formula & symmetry & system & theory & remark & result & experiment \\
\hline
cubic AlAs(110)/tetragonal AgInS$_{2}$(110) heterojunction, lattice match 2 & - & - & hybrid DFT (HSE06) & this method missed its lab check & valence band step from AgInS$_{2}$ to AlAs 0.36 eV; conduction band step from AgInS$_{2}$ to AlAs 0.88 eV & - \\
Mg$_{2}$CdS$_{3}$ & No. 43 & - & DFT (r2SCAN) & - & powder SHG coefficient 3.97 pm/V; maximum SHG coefficient d for parallel pump and harmonic polarizations 5.44 pm/V; Miller coefficient 0.116 pm/V & - \\
ordered Ga$_{0.5}$Al$_{0.5}$P & No. 160 & - & DFT (r2SCAN) & - & largest linear electro-optic coefficient 1.37 pm/V; maximum electro-optic figure of merit n³r 33.0 pm/V; max. EO figure of merit n³r/ε$_{r}$ (ε$_{r}$ parallel to the field) 3.15 pm/V & - \\
Cs$_{2}$KGa$_{3}$F$_{12}$ & No. 166 & - & hybrid DFT (HSE06) & - & theoretical bandgap energy 8.09 eV & - \\
C$_{28}$H$_{22}$N$_{2}$Nd$_{2}$O$_{18}$ & No. 2 & - & r2SCAN+rVV10 & 4f levels left out & convex hull distance ΔE$_{hull}$ 172 meV/atom; calculated density 2.27 g/cm³ & - \\
Rh$_{2}$PdPt & No. 99 & - & DFT (r2SCAN) & - & energy width ΔE of the hyperbolic window 0.00 eV; average interband ε₂ between 800 and 2500 nm 92 & - \\
CoCuPd$_{8}$ & No. 65 & at 9 GPa & hybrid DFT (HSE06) & - & theoretical bandgap energy 0.00 eV & - \\
sinoite (Si$_{2}$N$_{2}$O) & - & pair made of a H interstitial defect and a P-on-Si substitution & PBE0 & - & binding energy (energy cost of separating the pair) for (P$_{Si}$–H$_{i}$)$^{×}$ formed from P$_{Si}^{•}$ + H$_{i}$′ 1.46 eV; binding energy (energy cost of separating the pair) for (P$_{Si}$–H$_{i}$)′′ formed from P$_{Si}$′ + H$_{i}$′ 0.33 eV & - \\
Ni$_{2}$Pd$_{3}$Pt & No. 12 & - & DFT (r2SCAN) & - & modulus of rigidity 69.5 GPa; modulus of elasticity in tension 186 GPa; Poisson's coefficient ν 0.34; calculated density 12.7 g/cm³; bulk modulus of elasticity 189 GPa; universal anisotropic index 0.84 & - \\
Ra$_{2}$PtPuO$_{6}$ & No. 225 & - & r2SCAN+U & - & convex hull distance ΔE$_{hull}$ 0.0 meV/atom; calculated density 10.67 g/cm³ & - \\
rutile MgF2 & P42/mnm & - & r2SCAN+rVV10 & - & orientation-averaged shear modulus G 55.0 GPa; isotropic Young's modulus 141 GPa; isotropic transverse contraction ratio 0.282; C11 146 GPa; C12 100 GPa; C13 67.4 GPa & shear modulus 53.9 GPa, Young's modulus 115 GPa, Poisson's ratio 0.276 (single crystal), C11 140.8 GPa (single crystal, 300 K), C12 88 GPa (single crystal), C13 62.9 GPa (sellaite, single crystal) \\
AgAuSb$_{4}$ & No. 10 & antimony-121 Mössbauer spectra & r2SCAN+rVV10 & - & average Mössbauer isomer shift (IS) referenced to InSb -1.94 mm/s & - \\
YPtIn5 & P4/mmm & - & DFT (r2SCAN) & - & volume-normalized absorption cross section of a small nanosphere in water (400–700 nm) 13 μm²/μm³; volume-normalized absorption cross section of a small nanosphere in water (700–1350 nm) 5.1 μm²/μm³ & - \\
A15 Mo$_{3}$Pt & No. 223 & - & r2SCAN+DMFT at 600 K with a fixed double counting & - & spectral weight on magnetic ions normalised to the total at the poorer edge of the DMFT energy gap, assigned 0 if there is no gap or a broad band sets it 0.00 % & - \\
BaInAlTe$_{4}$ & No. 125 & neutral Al vacancy defect, Al-rich & r2SCAN+rVV10 & - & E$_{form}$ 3.64 eV & - \\
Ba$_{4}$AuI$_{2}$Cl & No. 10 & - & r2SCAN+rVV10 & - & barium 5d density of states at the Fermi energy per eV per barium atom 1.09; gold 5d density of states at the Fermi energy per eV per gold atom 0.048; iodine 5p density of states at the Fermi energy per eV per iodine atom 0.088; chlorine 3p density of states at the Fermi energy per eV per chlorine atom 0.045 & - \\